Computed values

Formula & Symmetry & System & Theory & Remark & Result & experimental value \\
\hline
Fe$_{17}$Sc$_{2}$ & R$\bar{3}$m & on the lattice of Y2Fe17 & DFT (PBEsol) & - & mean distance to the nearest neighbour 2.421 Å; mean distance from the Sc site to its 19 nearest neighbours 3.010 Å & - \\
cubic indium oxide & - & substitutional magnesium on the indium site complexed with substitutional carbon on the oxygen site & hybrid DFT (HSE06) & C_O–Mg_In(+3) has rearranged away from the named sites & binding energy (positive if they attract) (Fermi level at the conduction band's bottom) 1.53 eV; binding energy (positive if they attract) (between neutral defects) 3.38 eV & - \\
barium hypophosphite & Ccce & - & r2SCAN+rVV10 & - & energy above hull 53 meV/atom; cohesive energy 4.38 eV/atom; density 3.07 g/cm³ & Ba(H2PO2)2 (phase not stated): density = 2.9 g/cm³ (powder) \\
Heusler InPd$_{2}$Sc(111) & - & outermost layer half a layer of In, subsurface Pd & DFT (r2SCAN) & - & surface energy 1.57 J/m² & - \\
Zn$_{6}$Cu$_{6}$Sc & Immm & - & DFT (r2SCAN) & - & width of hyperbolic range 0.00 eV; mean interband ε2 from 800 to 2500 nm 61 & - \\
α-Al2O3 & R-3c & C on O's site next to interstitial Cu & hybrid DFT (HSE06) & a level of C_O–Cu_i may be missing & binding energy (positive if they attract) (Fermi level at mid-gap) 1.92 eV; binding energy (positive if they attract) (between neutral defects) 5.88 eV & - \\
CdLi$_{2}$GeSe$_{2}$Te$_{2}$ & Ama2 & - & rVV10 & doubtful: it includes the strain energy of another functional's geometry & energy relative to the Fmm2 order 88.13 meV/atom & - \\
Al$_{2}$Ir$_{2}$Ca & P4/mbm & - & DFT (r2SCAN) & - & permittivity at 633 nm (ε1) -1.3; permittivity at 633 nm (ε2) 18 & - \\
Sn$_{2}$Zn$_{2}$AsP$_{3}$ & C2 & holes & r2SCAN+SOC & The undoped crystal's own electrons and holes change the coefficient by 10 μV/K or more up to 10¹⁸ per cm³ at 900 K, and the second set's often at heavier doping and lower temperature too. Those values hang on the gap, and on giving electrons and holes the same relaxation time. r2SCAN usually makes a gap too narrow. HSE06 gives these bands a gap of 1.37 eV & highest power factor over relaxation time (300 K) 12 ×10¹⁰ W/(m K² s); highest power factor over relaxation time (600 K) 39 ×10¹⁰ W/(m K² s); highest power factor over relaxation time (900 K) 72 ×10¹⁰ W/(m K² s) & - \\
Fe4Ni5Rh2 & P-1 & - & DFT (r2SCAN) & - & volume 11.8 Å³ per atom & - \\
Ag$_{2}$Mg$_{9}$Ba$_{3}$ & Immm & - & DFT (r2SCAN) & - & interband ε2 (0.5 eV) 94; interband ε2 (0.75 eV) 70; interband ε2 (1 eV) 35; interband ε2 (1.25 eV) 24; interband ε2 (1.5 eV) 17; interband ε2 (2 eV) 9.7 & - \\
Ag2InAlTe4 & I-4 & N on Te's site, in the growth that favours it most & r2SCAN+rVV10 with HSE06 band edges & - & formation energy with Fermi level at valence band top (charge 0) 4.20 eV; formation energy with Fermi level at valence band top (charge -1) 4.24 eV & - \\
zinc metavanadate & C2 & - & DFT (PBEsol) & - & volume 13.1 Å³ per atom & volume = 11.07 Å³/atom (diffraction) \\
Ba0.5Sr0.5HfO3/LaAl0.25Lu0.75O3 on Ba0.5Sr0.5HfO3(001) & - & - & a dielectric-dependent hybrid+SOC & this method failed a lab check: barrier for electrons & electron barrier from the first layer into the second 1.155 eV & - \\
C$_{23}$H$_{13}$Cl$_{2}$NO & P$\bar{1}$ & - & r2SCAN+rVV10 & - & field gradient Vzz (O) 13.5 ×10²¹ V/m²; field gradient's asymmetry (O) 0.37; quadrupole coupling size (O) 8.35 MHz; highest NQR line (O) 2.44 MHz; field gradient Vzz (N) -7.75 ×10²¹ V/m²; field gradient's asymmetry (N) 0.04 & - \\
BiCu$_{2}$SbS$_{2}$Cl$_{4}$ & Amm2 & - & DFT (r2SCAN) & - & electron effective mass 0.46 electron masses & - \\
Ge$_{2}$Sb$_{2}$S$_{5}$(11$\bar{2}$1) & P$\bar{3}$m1 & outermost layer half a layer of S, subsurface Sb, S and Ge & r2SCAN+rVV10 & - & tensile surface stress averaged over directions 0.5 N/m & - \\
Bi$_{2}$Mg$_{6}$AsN & Fm$\bar{3}$m & conduction electrons & r2SCAN+SOC & The undoped crystal's own electrons and holes change the coefficient by 10 μV/K or more up to 10¹⁸ per cm³ at 900 K, and the second set's often at heavier doping and lower temperature too. Those values hang on the gap, and on giving electrons and holes the same relaxation time. r2SCAN usually makes a gap too narrow. HSE06 gives these bands a gap of 0.39 eV & Seebeck coefficient at 900 K (doping 1e+18 per cm³) -206 μV/K; Seebeck coefficient at 900 K (doping 1e+19 per cm³) -248 μV/K; Seebeck coefficient at 900 K (doping 1e+20 per cm³) -190 μV/K & - \\
MnC2N2S2 & C2/m & spins parallel & PBEsol+SOC & - & largest spin moment on one atom 4.289 μB; largest orbital moment on one atom, in size 0.001 μB & MnC2N2S2 (C2/m): ordered moment = 4.02 μB (for Mn, at 1.5 K, by neutron diffraction, on a powder) \\
InRu$_{2}$P & Pmmn & - & DFT (r2SCAN) & metallic, and in good metals electrons carry most of the heat & bulk over shear modulus 2.31; longitudinal sound speed 5.43 km/s; transverse sound speed 2.84 km/s; mean sound speed 3.18 km/s; Debye temperature 376 K; minimum lattice thermal conductivity 0.98 W/(m K) & - \\
alpha-calcium silicon nitride & - & - & DFT (r2SCAN) & - & elastic constant (C44) 129 GPa; elastic constant (C55) 126 GPa; elastic constant (C66) 53.2 GPa & - \\
ThCo2P2 & P4/nmm & - & PET-OMat-S (machine-learned potential) & - & volume 14.8 Å³ per atom & - \\
Zn$_{4}$CuMg$_{5}$ & P4/mmm & - & DFT (r2SCAN) & metallic, and in good metals electrons carry most of the heat & bulk over shear modulus 2.42; longitudinal sound speed 4.64 km/s; transverse sound speed 2.40 km/s; mean sound speed 2.68 km/s; Debye temperature 311 K; minimum lattice thermal conductivity 0.80 W/(m K) & - \\
Mn$_{3}$V$_{2}$Si & R$\bar{3}$m & - & DFT (PBEsol) & - & elastic constant C13 160.8 GPa; elastic constant C33 442.4 GPa; elastic constant C44 119.1 GPa; largest spin moment on one atom 0.648 μB; Poisson's ratio (Hill average) 0.310; longitudinal speed of sound in a polycrystal 7.430 km/s & - \\